## CuHg2InSe4 (Pmn21)
r²SCAN results
V/N: 26.9 A^3/atom

## Mn₃Ge (Pm3̄m, no. 221)
WC results
V/N: 11.8 A^3/atom

## Sr2FeRhO6 (R-3)
r2SCAN+U results
V/N: 12.1 A^3/atom

## VCeRbO₅ (C2/c, no. 15)
r²SCAN results
V/N: 17.3 A^3/atom

## W6SeS3 (Amm2)
r2SCAN+rVV10 results
V/N: 17.0 A^3/atom

## HfBa₂Se₄ (I4/mmm, no. 139), biaxial ε_∥ = +0.5%, (001) plane
r²SCAN results
V/N: 31.5 A^3/atom

## TaCo2Al (Fm-3m), +1% biaxial strain in the (110) plane
EAM (force field) results
V/N: 13.8 A^3/atom

## HfRuCoGa (F-43m)
GGA-PBEsol results
V/N: 14.0 A^3/atom

## Au₂CdPd (F222, no. 22)
TM results
V/N: 16.9 A^3/atom

## HgCu₃I₃ (C2/m, no. 12)
r2SCAN+rVV10 results
V/N: 30.3 A^3/atom

## RuCu₂O₅ (P1, no. 1)
HSE results
V/N: 10.5 A^3/atom

## orthorhombic manganese monophosphide (Pnma, no. 62)
r2SCAN+rVV10 results
V/N: 12.2 A^3/atom
measured: volume = 12.34 Å³/atom (diffraction)

## antiperovskite BiSr₃N
r2SCAN+rVV10 results
V/N: 28.1 A^3/atom

## TaBa₃LiO₆ (R3̄c, no. 167)
r²SCAN results
V/N: 16.1 A^3/atom

## Li2BaTe2 (P-3m1)
r2SCAN+rVV10 results
V/N: 31.2 A^3/atom

## IrSi3 (P63mc)
rVV10 results
V/N: 16.4 A^3/atom
measured: volume = 13.57 Å³/atom (diffraction)